How well do first-principles methods describe CoV2O6 (C2/m)?

Net moment
- experiment: 0.5 μB (saturation moment per atom, powder, in a saturating field, 2 K, SQUID-VSM)
- calculated, rMS-RPBEl: 0.333 μB/atom
- calculated, LDA: 0.334 μB/atom
- calculated, PBEsol: 0.333 μB/atom
- calculated, TPSSh: 0.333 μB/atom
- calculated, optB86b-vdW: 0.333 μB/atom
- calculated, PBE: 0.333 μB/atom
- calculated, PBEsol+U+SOC: 0.333 μB/atom
- calculated, r²SCAN: 0.333 μB/atom